Volume: calculated and measured

### C18H12O14Y2 (P-1)
| source | value | notes |
|---|---|---|
| r2SCAN+rVV10 | 10.65 Å³/atom | calculated |
| lab | 10.93 Å³/atom | 293 K, diffraction |

### SrCrF6 (R-3m)
| source | value | notes |
|---|---|---|
| MACE-MPA-0 (machine-learned potential) | 13.65 Å³/atom | calculated |
| mBEEF | 12.91 Å³/atom | calculated |
| LDA | 11.48 Å³/atom | calculated |
| r2SCAN | 12.45 Å³/atom | calculated |
| PBEsol | 12.39 Å³/atom | calculated |
| lab | 12.52 Å³/atom | diffraction |

### CaAu2Si2 (I4/mmm)
| source | value | notes |
|---|---|---|
| SCAN | 18.38 Å³/atom | calculated |
| LDA | 18.2 Å³/atom | calculated |
| rSCAN | 18.87 Å³/atom | calculated |
| PBEsol | 18.52 Å³/atom | calculated |
| HSE06 | 18.89 Å³/atom | calculated |
| lab | 18.70 Å³/atom | diffraction |

### C6H10ClN3 (C2/c)
| source | value | notes |
|---|---|---|
| r2SCAN+rVV10 | 9.53 Å³/atom | calculated |
| lab | 10.27 Å³/atom | 273 K, diffraction |

### BaFe2Se3 (Pnma)
| source | value | notes |
|---|---|---|
| PBE0 | 25.99 Å³/atom | calculated |
| LDA | 20.73 Å³/atom | calculated |
| HSE06 | 26.05 Å³/atom | calculated |
| PBE | 25.16 Å³/atom | calculated |
| PBEsol | 22.43 Å³/atom | calculated |
| lab | 24.50 Å³/atom | 5 K, diffraction |
| lab | 25.21 Å³/atom | 300 K, diffraction |

### CH4EuNaO7P2 (P21/c)
| source | value | notes |
|---|---|---|
| r2SCAN+rVV10 | 10.31 Å³/atom | calculated |
| lab | 10.44 Å³/atom | 100 K, diffraction |

### C4H4Li2O6 (C2)
| source | value | notes |
|---|---|---|
| r2SCAN+rVV10 | 8.96 Å³/atom | calculated |
| lab | 9.17 Å³/atom | 120 K, diffraction |

### CdPo (F-43m)
| source | value | notes |
|---|---|---|
| LDA | 36.57 Å³/atom | calculated |
| HSE06 | 38.55 Å³/atom | calculated |
| PBEsol | 37.39 Å³/atom | calculated |
| HSE06+D3 | 36.35 Å³/atom | calculated |
| r2SCAN | 38.48 Å³/atom | calculated |
| lab | 37.01 Å³/atom | diffraction |